Within r2SCAN, Ni4AlGe3 [Cm, monoclinic] is found to have a permittivity at 633 nm (ε1) of -0.82 and a permittivity at 633 nm (ε2) of 18.
Within PET-OMat-S (machine-learned potential), Sc2MnAgC [P4/mmm, tetragonal] (remark: not the ground state) is found to have a lowest optical phonon at the zone centre (negative if imaginary) of 95.79 cm⁻¹.
Ba2AgZn3Ge4 [P-4m2, tetragonal] was studied in r2SCAN, where its states at the Fermi level equals 0.31 per eV per atom.
Within revTPSS, yellow-phase CsPbI3 is found to have an energy of formation of -1.07 eV/atom. When CsPbI3 (Pnma) is measured, the formation enthalpy is -538.9 kJ/mol (solution calorimetry in DMSO).
Within r2SCAN+rVV10, Mg5InBi4 [C2/m, monoclinic] is found to have a field gradient Vzz (In) of 15.0 ×10²¹ V/m², a field gradient's asymmetry (In) of 0.08, a quadrupole coupling size (In) of 281 MHz and a highest NQR line (In) of 46.7 MHz.
Within r2SCAN, RbKCl2F8 [I-4] is found to have an electron density of states mass of 19 m_e, an effective density of conduction states at 300 K of 2e+21 per cm³, a distance to the next conduction band of 0.01 eV, a hole mass of 6.4 m_e, a hole density of states mass of 6.3 m_e and an effective density of valence states at 300 K of 4e+20 per cm³.
Positive charge carriers (holes) in Ba2Ge5N8 [Pmn21, orthorhombic] was studied in r2SCAN + SOC, where its Seebeck coefficient at 300 K (doping 1e+18 per cm³) equals 697 μV/K, its Seebeck coefficient at 300 K (doping 1e+19 per cm³) equals 499 μV/K, its Seebeck coefficient at 300 K (doping 1e+20 per cm³) equals 300 μV/K and its Seebeck coefficient at 300 K (doping 1e+21 per cm³) equals 97 μV/K.
Within r2SCAN shifted to the HSE06 gap, SrZnPF [P4/nmm, tetragonal] is found to have a refractive index at 589 nm (across c) of 2.83 and a refractive index at 589 nm (along c) of 2.52.
CoReO4 [Cmmm, orthorhombic] was studied in r2SCAN+U shifted to the HSE06 gap, where its calculated onset above band gap equals 0.29 eV, its onset of direct absorption at 10 per μm equals 2.63 eV, its direct absorption at 589 nm equals 0.00 per μm and its efficiency of an ideal solar cell 0.5 μm thick by direct absorption equals 14.3 %.
The (110) surface of LaHfPd6 [Fm-3m] was studied in r2SCAN, where its surface energy equals 1.59 J/m2.
TiCuAl2 [P4/mmm] was studied in r2SCAN, where its plasma frequency equals 4.62 eV, its rms Fermi velocity equals 5.24 ×10⁵ m/s, its resistivity times mean free path equals 13.2 ×10⁻¹⁶ Ω m², its lowest plasma frequency equals 4.30 eV, its highest plasma frequency equals 5.19 eV and its resistivity times mean free path along best axis equals 10.0 ×10⁻¹⁶ Ω m².
the Pd2AgGa (110) surface [P4/mmm, tetragonal] (6.2 Å film) was studied in HSE06 (remark: doubtful: it includes the strain energy of another functional's geometry), where its surface energy equals 1.04 J/m2.
Al3NbO6 [C2/m, monoclinic] (no spin) was studied in r2SCAN, where its density equals 4.38 g/cm³ and its cohesive energy equals 6.49 eV/atom.
PbGd8O13 [P21/m, monoclinic] was studied in r2SCAN, where its mean surface energy of the equilibrium shape equals 0.50 J/m², its share of the equilibrium shape on its main form of face equals 63 %, its flatness of the equilibrium shape equals 3.27, its elongation of the equilibrium shape equals 1.22, its sphericity of the equilibrium shape equals 0.66 and its formation energy of a 5 nm particle equals -3.366 eV per atom.
TiPd3Pt6 [P21/m, monoclinic] was studied in r2SCAN, where its states at Fermi level with spin-orbit coupling equals 1.00 per eV per atom.
Within r2SCAN, Ti3Se5 [P-1, triclinic] is found to have a plasma frequency of 1.39 eV, a rms Fermi velocity of 1.89 ×10⁵ m/s, a resistivity times mean free path of 51.5 ×10⁻¹⁶ Ω m², a lowest plasma frequency of 0.90 eV, a highest plasma frequency of 1.89 eV and a resistivity times mean free path along best axis of 30.8 ×10⁻¹⁶ Ω m².